formula & space group & case & functional & remark & result & observed \\
\hline
NaCl-type cesium fluoride (110) & - & CsF-terminated, with CsF beneath, from the bulk band edges & r²SCAN & - & surface ionization energy 5.81 eV & - \\
orthorhombic Cr$_{3}$V (001) & Cmcm & 8.1-Å-thick slab & r²SCAN & - & density of states within about 0.2 eV of the Fermi level 0.879 states/eV per atom & - \\
amorphous Si$_{0.55}$Y$_{0.45}$O$_{1.474}$N$_{0.201}$ & - & - & a learned potential & - & density 3.805 g/cm³; number density 74.852 atoms/nm³; mean coordination of the cations 5.189 & - \\
tetragonal TiHf$_{2}$SiO$_{8}$ & I-4m2 & - & DD-r²SCANH & - & calculated widest gap near the Fermi level 6.539 eV; calculated gap between filled and empty levels 6.539 eV & - \\
Ca2CrVO7 & Cm & (010) surface, ending in Ca over 2 O, from the bulk band edges & HSE & - & surface ionization energy 5.27 eV & - \\
GaSnNO4 & Pmn21 & - & r²SCAN+rVV10 & - & calculated least direct gap 1.92 eV & - \\
zincblende gallium arsenide & - & substitutional O on the As site next to substitutional Be on the Ga site & HSE & the host may rearrange around Be_Ga–O_As(-2) & transition level above valence band (0/-2) 1.18 eV; transition level below conduction band (0/-2) 0.16 eV & - \\
KSc(SeO3)2 & Pnma & - & r²SCAN shifted to the HSE06 gap & - & refractive index at 589 nm (along a) 1.77; refractive index at 589 nm (along b) 1.90; refractive index at 589 nm (along c) 1.85 & - \\
amorphous Si$_{0.67}$Ca$_{0.33}$O$_{1.256}$N$_{0.276}$ & - & - & r²SCAN+rVV10 & a learned potential made the glass & density 2.75 g/cm³ & - \\
Sc6NiIn2 & P-62m & - & r²SCAN & - & shear modulus 39.1 GPa; Young's modulus 99.4 GPa; Poisson ratio 0.27; density 4.64 g/cm³; hydrostatic bulk modulus 72.5 GPa; universal anisotropy index 0.20 & - \\
monoclinic Mo$_{8}$Nb$_{2}$Hf & C2/m & - & r²SCAN & - & mean Bader basin volume (Hf) 13.7 Å³; mean Bader basin volume (Nb) 15.0 Å³; mean Bader basin volume (Mo) 17.1 Å³ & - \\
cubic SnIn$_{2}$ & Fm-3m & - & r²SCAN & - & plasma frequency 4.61 eV; rms Fermi velocity 10.4 ×10⁵ m/s; resistivity times mean free path 26.9 ×10⁻¹⁶ Ω m² & - \\
cubic Al$_{16}$Pd$_{7}$Ti$_{6}$ & Fm-3m & - & r²SCAN & - & bulk modulus 136 GPa & - \\
hexagonal alumina (10-10) & P6$_{3}$/mmc & 7.8-Å-thick slab & HSE & - & calculated smallest direct gap 4.461 eV & bulk Al2O3 (R-3c): band gap 9.0 eV \\
ZnGa3ON3 & P1 & Mn on Zn's site, site 1a at 0.49 0.5 0.5, in equilibrium with the phases into which the crystal would decompose & r²SCAN with HSE06 band edges & - & formation energy with Fermi level at valence band top (charge +3) -1.44 eV; formation energy with Fermi level at valence band top (charge +2) -1.68 eV; formation energy with Fermi level at valence band top (charge 0) 0.36 eV & - \\
tetragonal V$_{2}$Y$_{2}$Ge$_{2}$C & I4/mmm & - & r²SCAN & - & field gradient Vzz (Ge) -0.91 ×10²¹ V/m²; field gradient's asymmetry (Ge) 0.06; quadrupole coupling size (Ge) 4.31 MHz; highest NQR line (Ge) 0.718 MHz; field gradient Vzz (C) 1.35 ×10²¹ V/m²; field gradient's asymmetry (C) 0.32 & - \\
Cd2HgSe2Te & Imm2 & - & TPSSh & - & calculated band gap 0.62 eV & - \\
hcp erbium & - & - & r²SCAN & - & net moment without 4f moments 0.59 μB per formula unit; magnetisation without 4f moments 0.22 T; spin polarisation at Fermi level percent without 4f moments -3 & - \\
hexagonal Hg$_{3}$AsS$_{4}$Br & P6$_{3}$mc & - & r²SCAN & - & rms displacement at 298 K (Br, c) 0.148 Å; rms displacement at 298 K (Br, perpendicular to c) 0.159 Å & - \\
K3NaAg2SbBi & P1 & - & GGA-PBEsol & - & energy of formation -0.32 eV/atom & - \\
tetragonal Ru$_{4}$NdLa$_{4}$As$_{2}$P$_{2}$O$_{6}$ & I4/mmm & - & r²SCAN & - & shear modulus 45 GPa; Young's modulus 116 GPa & - \\
triclinic W$_{2}$ZnCuO$_{8}$ & P-1 & - & r²SCAN, with HSE06's ε∞ & - & static permittivity 17.0 & - \\
cubic YbPo (100) & Fm-3m & YbPo-terminated, with YbPo beneath & r²SCAN+rVV10 & - & tensile surface stress averaged over directions 0.6 N/m & - \\
orthorhombic Ag$_{2}$CaGeS$_{4}$ & I222 & - & r²SCAN & - & bulk over shear modulus 3.48; longitudinal sound speed 3.69 km/s; transverse sound speed 1.68 km/s; mean sound speed 1.89 km/s; Debye temperature 202 K; minimum lattice thermal conductivity 0.50 W/(m K) & - \\